Computed values

We ran r²SCAN + spin-orbit coupling on Be2YbK2F8 (#166) and found that its SOC-induced valence-band spin splitting is 0.00 meV, its valence-band spin-splitting constant is 0.00 eV Å, its spin splitting of the conduction band is 0.00 meV and its CB spin-splitting coefficient α is 0.00 eV Å.

When TaAgO3 (#148) is calculated with r2SCAN, the ΔHf is -2.2 eV per atom.

When NiAg2Cs3Cl9 (#164) is calculated with HSE06, the calculated E_gap is 0.0 eV.

When Sm2C3N6 (#12) (at T = 600 K) is calculated with r2SCAN, the frequency below which phonons contribute 50% of κL is 66 cm⁻¹.

Measurements on GeS2 (I-42d) find a volume of 22.88 Å³/atom (diffraction). We ran r²SCAN+D4 on GeS2 (#137) and found that its average volume per atom is 22 Å³/atom.

We ran r²SCAN+rVV10 on the (110) surface of Zn3MoO6 (P-421m) and found that its surface ionisation energy I at the semilocal level is 7.57 eV and its surface electron affinity χ from a semilocal functional is 5.52 eV.

When Na2Mn2(C2O4)(SO3)2·2H2O (#15) is calculated with r²SCAN+U+rVV10, the E_hull is 94 meV/atom and the density is 2.65 g/cc.

We ran PET-MAD-S 1.6 (machine-learned potential) on PdLaGe2Si (#107) and found that its average volume per atom is 19 Å³/atom.

We ran r2SCAN on AlTi2Zr (#123) and found that its average Zr Bader charge is 0.37 e, its average Ti Bader charge is 0.48 e and its average Al Bader charge is -1.33 e.

We ran r²SCAN with HSE06 band edges on substitutional La on the Sr site (La_{Sr}) in SrZnSnP2O8 (#2) and found that its (+1/0) thermodynamic transition level above the valence band edge is 2.81 eV and its (+1/0) thermodynamic transition level below the conduction band edge is 1.71 eV.

We ran PBEsol on GaHf2N (#194) and found that its rigidity modulus is 110 GPa and its elastic modulus (E) is 273 GPa.

When AgK2ClF6 (#2) is calculated with r2SCAN, the ⟨V_Bader⟩(K) is 20.0 Å3, the ⟨V_Bader⟩(Ag) is 14.3 Å3, the ⟨V_Bader⟩(Cl) is 29.5 Å3 and the ⟨V_Bader⟩(F) is 16.5 Å3.

When holes in Na2PtF6 (P321) is calculated with HSE06 + spin-orbit coupling (remark: The holes are so heavy that they may hop rather than move in bands, which the calculation assumes), the (PF/τ)_max (600 K) is 0.076 ×10¹⁰ W/(m K² s).

We ran r2SCAN on ZrHf (#123) and found that its rigidity modulus is 41 GPa and its elastic modulus (E) is 107 GPa.

We ran r2SCAN on La5Ag2Bi (I4/mcm) and found that its magnetisation μ0M is 0.020 T and its spin polarization at the Fermi level is 20 %.

When AlCuNiCa (#160) is calculated with r2SCAN, the perceptual lightness L* is 79, the CIELAB a* is 0.00, the CIELAB yellow-blue coordinate b* is 2 and the C*ab is 2.

We ran r2SCAN on 119Sn Mössbauer spectroscopy of SnCaO3 (#63) and found that its Sn isomer shift relative to CaSnO3 or SnO2 is 0.20 mm/s, its quadrupole splitting (QS) at the Sn site is -0.48 mm/s, its EFG Vzz (Sn) is 5.72 ×10²¹ V/m² and its η of the EFG at Sn is 0.34.

We ran r2SCAN on the (01-12) surface of HgMgO2 (#166) (O-terminated, with MgHg beneath) and found that its change in distance of the outermost O atoms from the slab midplane on relaxation is -0.15 angstrom.

When a defect pair of substitutional Mg on the Al site and substitutional Si on the Al site (Mg_{Al}–Si_{Al}) in theta-Al2O3 is calculated with HSE06, the metastable (-1/-2) thermodynamic transition level above the valence band edge is 6.45 eV and the metastable (-1/-2) thermodynamic transition level below the conduction band edge is 0.12 eV.

When SnPd2Ca2 (#71) is calculated with r2SCAN, the ε2^inter(0.5 eV) is 32, the ε2^inter(0.75 eV) is 22, the ε2^inter(1 eV) is 33, the ε2^inter(1.25 eV) is 29, the ε2^inter(1.5 eV) is 19 and the ε2^inter(2 eV) is 9.1.

When the (001) surface of InPtSr (#198) (10.5-Å-thick slab) is calculated with HISS, the work function is 3.6 eV.

We ran SCAN on CaGeN (P4/nmm) and found that its average volume per atom is 16 Å³/atom.

When HfZrMoZn (P4mm) is calculated with r2SCAN, the ⟨V_Bader⟩(Hf) is 15.8 Å3, the ⟨V_Bader⟩(Zr) is 15.7 Å3, the ⟨V_Bader⟩(Mo) is 22.3 Å3 and the ⟨V_Bader⟩(Zn) is 19.9 Å3.

When substitutional La on the Sr site (La_{Sr}) in In2Sr3P4 (#58) (2a site (0, 0, 0), most favorable growth conditions for the defect) is calculated with r²SCAN+rVV10 with HSE06 band edges, the E_form at the VBM (q = +1) is -0.51 eV and the E_form at the VBM (q = 0) is 0.81 eV.

We ran r²SCAN+rVV10 on huangite (CaAl6S4O28H12) and found that its √⟨u²⟩ per Cartesian component for Ca at 298 K is 0.118 angstrom, its √⟨u²⟩ per Cartesian component for Al at 298 K is 0.070 angstrom, its √⟨u²⟩ per Cartesian component for H at 298 K is 0.152 angstrom, its √⟨u²⟩ per Cartesian component for S at 298 K is 0.069 angstrom and its √⟨u²⟩ per Cartesian component for O at 298 K is 0.086 angstrom.

In the lab, unstrained BeO (P63mc) shows an electronic permittivity of 3 (optical dielectric constant). In the lab, unstrained BeO (hexagonal, P63mc) shows a refractive index of 1.72 (at 589 nm). When wurtzite BeO (P63mc) (+2% uniaxial strain along [1-100]) is calculated with LDA, the mean clamped-ion dielectric constant is 3.119 and the long-wavelength refractive index n∞ averaged over polarisation directions is 1.766.

We ran PET-OMat-S+D3(BJ) (machine-learned potential) on AuScBrI3 (P1) (remark: without LO-TO splitting) and found that its maximum zone-center phonon frequency (no LO-TO splitting) is 310 cm⁻¹.

When Ta2MnSr3O9 (#164) is calculated with HSE06, the magnitude of the largest Mn magnetic moment within atomic spheres is 4.17 μB.

When Al2Rb4O5 (#14) is calculated with r2SCAN, the ΔHf is -2.3 eV per atom.

We ran r²SCAN + spin-orbit coupling on n-type carriers in stannite ZnCu2SiTe4 (#121) (remark: The undoped crystal's own electrons and holes change the coefficient by 10 μV/K or more up to 10¹⁸ per cm³ at 600 K and up to 10¹⁹ at 900 K, and the second set's often at heavier doping and lower temperature too. Those values hang on the gap, and on giving electrons and holes the same relaxation time. r2SCAN usually makes a gap too narrow. HSE06 gives these bands a gap of 0.84 eV) and found that its peak thermoelectric power factor per relaxation time at 600 K for a thermopower magnitude of 100 μV/K or more is 13 ×10¹⁰ W/(m K² s) and its peak thermoelectric power factor per relaxation time at 900 K for a thermopower magnitude of 100 μV/K or more is 27 ×10¹⁰ W/(m K² s).

When Al2PbO4 (#40) (at T = 300 K) is calculated with r2SCAN, the phonon thermal conductivity (κph) is 2.3 W m⁻¹ K⁻¹, the lattice thermal conductivity κl in the absence of isotopic disorder is 2.3 W m⁻¹ K⁻¹, the κph with boundary scattering for 100 nm grains is 2.1 W m⁻¹ K⁻¹, the thermal diffusivity α (lattice only) is 1.1 mm²/s, the volumetric heat capacity at constant volume is 2.06 MJ/(m³ K) and the heat-capacity-weighted anharmonic linewidth-to-frequency ratio in percent is 2.8.

We ran PBEsol on Sc2GeMoO8 (I-4) and found that its average volume per atom is 10 Å³/atom.